Q: What does r2SCAN+rVV10 give for Y4GeTe3 in I4/mmm?
A: The interband contribution to ε_2 at 0.5 eV is 10, the interband contribution to ε_2 at 0.75 eV is 12, the interband contribution to ε_2 at 1 eV is 4.3, the interband contribution to ε_2 at 1.25 eV is 3.9, the interband contribution to ε_2 at 1.5 eV is 4.8 and the interband contribution to ε_2 at 2 eV is 6.9.

Task: estimate the DFT-r2SCAN result for β-NaCaAlF6.
Answer: ΔE_hull 0.0 meV/atom, E_coh 5.16 eV/atom and ρ 2.92 g/cm³

Task: estimate the MACE-MPA-0 (machine-learned potential) result for cubic Ni3Li in Pm-3m.
Answer: Poisson's ratio (Voigt–Reuss–Hill average) 0.325, longitudinal sound speed in the polycrystalline material 5.375 km s⁻¹, transverse wave speed c_T in a polycrystalline solid 2.739 km s⁻¹ and Debye temperature derived from elastic moduli 411.0 K

Q: What does DFT-r2SCAN give for tetragonal CaSnO2S in P4mm?
A: The first-neighbor distance r(Sn–O) is 2.06 Å, the first-neighbor distance r(Sn–S) is 2.36 Å and the first-neighbor distance r(Ca–O) is 2.38 Å.

Q: What does DFT-r2SCAN give for tetragonal LiVPt6 in P4/mmm?
A: The D(E_F) with spin-orbit interaction is 0.83 per eV per atom and the cohesive energy E_c including the spin-orbit interaction is 5.13 eV/atom.

Task: estimate the DFT-r2SCAN result for monoclinic Rb2CaBe2S4 in C2/m.
Answer: electron effective mass along b 0.29 m_e, electron effective mass at 11° from the normal to the ab plane 1.0 m_e and electron effective mass m_e* at 11° from a 4.8 m_e

Q: What does r2SCAN+U give for TmMnO3 in Pnma?
A: The T_C (4f magnetic moments excluded) is 84 K, the T_MF (4f moments excluded) is 134 K, the Curie–Weiss temperature excluding 4f moments is 134 K, the bandwidth of spin-wave excitations is 36 meV, the spin stiffness D is 30 meV Å² and the exchange stiffness constant is 0.86 pJ/m.

Task: estimate the r2SCAN+SOC result for n-type carriers in rock-salt lead selenide (remark: The undoped crystal's own electrons and holes change the coefficient by 10 μV/K or more up to 10¹⁸ per cm³ at 300 K, up to 10¹⁹ at 600 K and up to 10¹⁹ at 900 K, and the second set's often at heavier doping and lower temperature too. Those values hang on the gap, and on giving electrons and holes the same relaxation time. r2SCAN usually makes a gap too narrow. HSE06 gives these bands a gap of 0.14 eV).
Answer: max. power factor/τ (T = 300 K) 5.9 ×10¹⁰ W/(m K² s), max. power factor/τ (T = 600 K) 23 ×10¹⁰ W/(m K² s) and max. power factor/τ (T = 900 K) 51 ×10¹⁰ W/(m K² s)

Task: estimate the HSE06+BSE result for orthorhombic silicon disulfide (-4.5% biaxial strain in the (010) plane).
Answer: ground-state direct-exciton binding energy 1.164 eV, reflectance R at λ = 589 nm 13.62 % and real part of the complex refractive index at 589 nm 2.170

Q: What does r2SCAN+D3(BJ) give for monoclinic C18H14N2O2Se2 in P2_1/c?
A: The VRH shear modulus G is 5.85 GPa, the VRH Young's modulus is 15.50 GPa and the Poisson's ratio (Voigt–Reuss–Hill average) is 0.325.

Q: What does DFT-r2SCAN give for tetragonal Y2ZrPt2 in P4/mbm?
A: The Y 4d orbital occupancy per atom is 2.0, the E_F-referenced center of mass of the occupied Y 4d partial DOS is -2.24 eV, the Zr 4d orbital occupancy per atom is 3.0, the E_F-referenced center of mass of the occupied Zr 4d partial DOS is -2.18 eV, the Pt 5d orbital occupancy per atom is 8.9 and the E_F-referenced center of mass of the occupied Pt 5d partial DOS is -3.78 eV.

Task: estimate the DFT-r2SCAN result for NaNb6O15F in Amm2.
Answer: avg. Bader charge (Na) 0.91 e, avg. Bader charge (Nb) 2.92 e, avg. Bader charge (O) -1.18 e and avg. Bader charge (F) -0.71 e

Task: estimate the DFT-r2SCAN result for hexagonal Rh2Al5 in P6_3/mmc (at 300 K) (remark: metallic, and in good metals electrons carry most of the heat; the lattice part leaves out scattering by electrons, so may be too high).
Answer: κ_e (Wiedemann–Franz, 300 K) 32 W/m·K, lattice thermal conductivity κ_L 5.2 W/m·K, isotopically pure κ_ph 5.2 W/m·K, phonon thermal conductivity κ_ph in grains of size 100 nm 3.5 W/m·K, phonon thermal diffusivity 2.2 mm²/s, C_V 2.43 MJ/(m³ K) and C_v-weighted anharmonic phonon linewidth as % of frequency 1.4

Task: estimate the r2SCAN+rVV10 with HSE06 band edges result for H in an interstitial position in orthorhombic tungsten dichloride dioxide in Pmc2_1 (remark: further charges may be stable).
Answer: zero-phonon line (ZPL) for hole capture at q = 0 2.21 eV, reorganization energy for hole capture by the q = 0 defect 0.37 eV, average vibrational quantum for hole capture by a center of charge 0 80 meV, lower bound on the HR factor for hole capture at charge 0 4.6, classical barrier for nonradiative hole capture in charge state 0 2.31 eV and E_em (radiative h⁺ capture, initial charge 0) 1.84 eV

Q: What does DFT-r2SCAN give for monoclinic Sc4PdPt5 in C2/m?
A: The first-neighbor distance r(Sc–Pt) is 2.69 Å and the first-neighbor distance r(Pd–Pt) is 2.70 Å.

Q: What does r2SCAN+rVV10 give for Ge28As28Te23Se21 glass (remark: a learned potential made the glass)?
A: The mass density is 4.96 g/cm³.

Task: estimate the r2SCAN shifted to the HSE06 gap result for Sr2LaF7 in R3m.
Answer: ordinary refractive index at 589 nm 1.52 and refractive index for 589 nm light polarised parallel to the c-axis 1.51

Q: What does r2SCAN+SOC give for orthorhombic Ni3Rh2Pt3 in Immm?
A: The MCA constant is 2.14 MJ/m³, the anisotropy field is 8.6 T, the magnetic hardness parameter √(K/(μ₀M_s²)) is 2.62, the upper limit of the energy product is 78 kJ/m³ and the spin magnetization μ₀M is 0.62 T.

Task: estimate the DFT-r2SCAN result for tetragonal Ba2Sr in I4/mmm.
Answer: volume-specific absorption cross-section σ_abs/V of a small sphere in H₂O (400–700 nm) 56 μm²/μm³ and volume-specific absorption cross-section σ_abs/V of a small sphere in H₂O (700–1350 nm) 11 μm²/μm³

Q: What does r2SCAN+U give for Mn2ZrF8 in I-4?
A: The avg. Bader vol. (Mn) is 10.1 Å^3, the avg. Bader vol. (Zr) is 9.3 Å^3 and the avg. Bader vol. (F) is 13.3 Å^3.

Task: estimate the DFT-PBEsol result for trigonal BaHfSb2O8 in P-3m1.
Answer: lowest optical phonon frequency at Γ (imaginary shown as negative) -72.18 cm-1, one-third of the trace of the high-frequency dielectric tensor 3.639, directionally averaged long-wavelength refractive index 1.908 and double refraction (n_e − n_o) -0.050

Task: estimate the PET-OMat-S (machine-learned potential) result for CsCl-type CoGa.
Answer: mean atomic volume 12 Å³/atom
In the lab, it shows a volume of 11.98 Å³/atom (diffraction).

Task: estimate the r2SCAN+U result for triclinic Li3Ni5OF11 in P1.
Answer: avg. Bader vol. (Li) 3.0 Å^3, avg. Bader vol. (Ni) 8.9 Å^3, avg. Bader vol. (O) 13.0 Å^3 and avg. Bader vol. (F) 12.8 Å^3

Q: What does DFT-r2SCAN give for BaCaAl4O8 in Imm2 (at 600 K)?
A: The 50% quantile of the κ_L-weighted phonon frequency distribution for a 100 nm grain size is 125 cm-1 and the 90% quantile of the κ_L-weighted phonon frequency distribution for a 100 nm grain size is 629 cm-1.

Task: estimate the DFT-r2SCAN result for trigonal ordered Ge0.75Si0.25 in P3m1.
Answer: unit-cell parameter a 3.948 Å, c 6.522 Å, ρ 4.638 g/cm³, mean nearest-neighbour distance 2.418 Å, minimum first-shell distance around Ge 2.412 Å and largest Ge–ligand distance in the first coordination shell 2.467 Å

Task: estimate the r2SCAN+rVV10 shifted to the HSE06 gap result for rhombohedral ZrS2Br12 in R-3m.
Answer: ordinary refractive index at 589 nm 2.67 and refractive index for 589 nm light polarised parallel to the c-axis 2.17

Q: What does B3LYP give for orthorhombic BaLaKS3 in Cmcm (remark: doubtful: the cell's symmetry or starting geometry may have kept it from a lower structure)?
A: The calculated minimum direct band gap is 3.248 eV.

Q: What does r2SCAN+rVV10 give for Ba2CaAl2P4 in C2/m (at 600 K)?
A: The 50% quantile of the κ_L-weighted phonon frequency distribution for a 100 nm grain size is 64 cm-1 and the 90% quantile of the κ_L-weighted phonon frequency distribution for a 100 nm grain size is 217 cm-1.

Task: estimate the r2SCAN+U result for FeTiAsO6 in P-31c.
Answer: ΔE_hull 70 meV/atom and ρ 5.05 g/cm³

Q: What does r2SCAN+rVV10 give for YAuF6 in Pna21?
A: The calculated energy band gap is 3.1 eV.

Task: estimate the DFT-r2SCAN result for trigonal Rb3Ag2HgF9 in P-3m1.
Answer: absolute value of the spin moment μ_S at the Ag site (SOC included) 0.38 Bohr magnetons

Task: estimate the DFT-r2SCAN result for tetragonal La3Ag in P4/mmm.
Answer: interband contribution to ε_2 at 0.5 eV 72, interband contribution to ε_2 at 0.75 eV 56, interband contribution to ε_2 at 1 eV 48, interband contribution to ε_2 at 1.25 eV 37, interband contribution to ε_2 at 1.5 eV 27 and interband contribution to ε_2 at 2 eV 18